RuTiYSi2 [No. 119] by r2SCAN meta-GGA => field gradient Vzz (Ru) 5.05 ×10²¹ V/m², field gradient's asymmetry (Ru) 0.00, quadrupole coupling size (Ru) 56.2 MHz, highest NQR line (Ru) 16.9 MHz, field gradient Vzz (Si) -2.38 ×10²¹ V/m², field gradient's asymmetry (Si) 0.58
Ga3Hf5 [No. 193] by r2SCAN meta-GGA => plasma frequency 2.44 eV, rms Fermi velocity 2.55 ×10⁵ m/s, resistivity times mean free path 22.7 ×10⁻¹⁶ Ω m², lowest plasma frequency 2.10 eV, highest plasma frequency 3.00 eV, resistivity times mean free path along best axis 15.0 ×10⁻¹⁶ Ω m²
ordered K1.5Li0.5ZnF4 [No. 164] by r2SCAN shifted to the HSE06 gap => refractive index at long wavelengths 1.41, electronic permittivity 2.00, refractive index at 589 nm 1.42, birefringence at long wavelengths 0.020, birefringence at 589 nm 0.021, Abbe number 93
ScPt3O6 [No. 65] by r2SCAN meta-GGA => net moment 0.00 μB/atom
Ag3K4O6 [No. 12] by r2SCAN meta-GGA => energy above hull 7 meV/atom, cohesive energy 3.11 eV/atom, density 3.96 g/cm³
RhSrF6 [No. 166], neutral fluorine interstitial (F_i), 24-atom simulation cell by DFT (PBEsol) => density of states within about 0.4 eV of the Fermi level 0.441 states/eV per atom, spin polarisation near the Fermi level -52.58 %, net spin moment of the cell 2 μB, largest spin moment on one atom 0.584 μB
C8H12N2NiO4S [Pmc21] by r2SCAN+rVV10 => quadrupole coupling size (Ni) 10.1 MHz, highest NQR line (Ni) 5.43 MHz, field gradient Vzz (S) 0.82 ×10²¹ V/m², field gradient's asymmetry (S) 0.11, quadrupole coupling size (S) 1.37 MHz, highest NQR line (S) 0.688 MHz
PaAlO4 [No. 141] by HSE06 hybrid DFT => theoretical least direct gap 4.66 eV
SbSe2 [No. 12] by r2SCAN+rVV10 => volume 27.4 Å³/atom
PbTiO3-type VZnBi2O6 by r2SCAN+U => energy above hull 39 meV/atom, density 7.83 g/cm³, formation energy with spin-orbit coupling -1.684 eV/atom
NH4SmHP3O10 [P-1] by r2SCAN+rVV10 => mean Bader charge (N) -1.16 e, mean Bader charge (H) 0.54 e, mean Bader charge (Sm) 2.35 e, mean Bader charge (P) 3.87 e, mean Bader charge (O) -1.55 e
BeZrSi [No. 194], negative charge carriers (e⁻) by r2SCAN+SOC (remark: The undoped crystal's own electrons and holes change the coefficient by 10 μV/K or more up to 10²¹ per cm³ at 300 K, up to 10²¹ at 600 K and up to 10²¹ at 900 K, and the second set's often at heavier doping and lower temperature too. Those values hang on the overlap, and on giving electrons and holes the same relaxation time. HSE06 gives these bands no gap) => Seebeck coefficient at 900 K (doping 1e+18 per cm³) -15 μV/K, Seebeck coefficient at 900 K (doping 1e+19 per cm³) -16 μV/K, Seebeck coefficient at 900 K (doping 1e+20 per cm³) -20 μV/K, Seebeck coefficient at 900 K (doping 1e+21 per cm³) -48 μV/K
Fm-3m ThP(100) on Cmc21 Gd3GaO6(110) by r2SCAN+rVV10 (remark: this method failed a lab check: work of separation) => work of separation 1.31 J/m²
CuFeO2 [P41212] by r2SCAN+U => net moment 0.00 μB/atom; vs observed: CuFeO2 (delafossite, rhombohedral, R-3m): saturation moment per atom 1.25 μB (powder, in a saturating field, 8 K, pulsed-field magnetization)
HfAl7 [Fm-3m] by r2SCAN meta-GGA => energy of formation -0.15 eV/atom
ordered SnSe0.2S0.8 [No. 12] by r2SCAN+SOC (remark: The undoped crystal's own electrons and holes change the coefficient by 10 μV/K or more up to 10¹⁹ per cm³ at 300 K, up to 10²⁰ at 600 K and up to 10²⁰ at 900 K, and the second set's often at heavier doping and lower temperature too. Those values, of which some even have their sign reversed, hang on the gap, and on giving electrons and holes the same relaxation time. r2SCAN usually makes a gap too narrow. HSE06 gives these bands a gap of 0.13 eV) => undoped Seebeck coefficient (300 K) -52 μV/K, undoped Seebeck coefficient (600 K) -34 μV/K, undoped Seebeck coefficient (900 K) -18 μV/K
wurtzite ZnO [P63mc], Li on Zn's site next to Na on Zn's site by HSE06 hybrid DFT (remark: a level of Li_Zn(0) may be missing; Li_Zn probably holds its hole too weakly here; a level of Na_Zn may be missing) => binding energy (positive if they attract) (Li_Zn(0) + Na_Zn(-1) → Li_Zn–Na_Zn(-1)) 0.39 eV
CoFe2 [No. 123] by r2SCAN meta-GGA => resistivity times mean free path along worst axis 12.0 ×10⁻¹⁶ Ω m², spin polarisation of current 81 %
WMnSr2O6 [No. 14] by r2SCAN+U => net moment 0.00 μB/atom
GaCu2Ba [No. 166] by r2SCAN meta-GGA => density 6.18 g/cm³, energy above competing phases 4 meV/atom, cohesive energy 3.42 eV/atom, states at Fermi level 0.45 per eV per atom
In2LaGe [No. 99] by r2SCAN meta-GGA => absorption of a small sphere in water (400 to 700 nm) 10 μm²/μm³, absorption of a small sphere in water (700 to 1350 nm) 4.1 μm²/μm³
MnCuLa2O6 [No. 12] by r2SCAN+U and HSE06 => highest polar longitudinal frequency 711 cm-1
MgTi2O10P2 [No. 14] by r2SCAN meta-GGA => rms displacement along one axis at 0 K (Mg) 0.051 Å, rms displacement along one axis at 0 K (Ti) 0.038 Å, rms displacement along one axis at 0 K (P) 0.038 Å, rms displacement along one axis at 0 K (O) 0.057 Å
L12 NbRh3(100) on top of cubic RuS2(100) by r2SCAN+rVV10 with HSE06 band edges (remark: this method failed a lab check: a barrier's change between two metals on one substrate) => electron barrier 0.16 eV, hole barrier 1.59 eV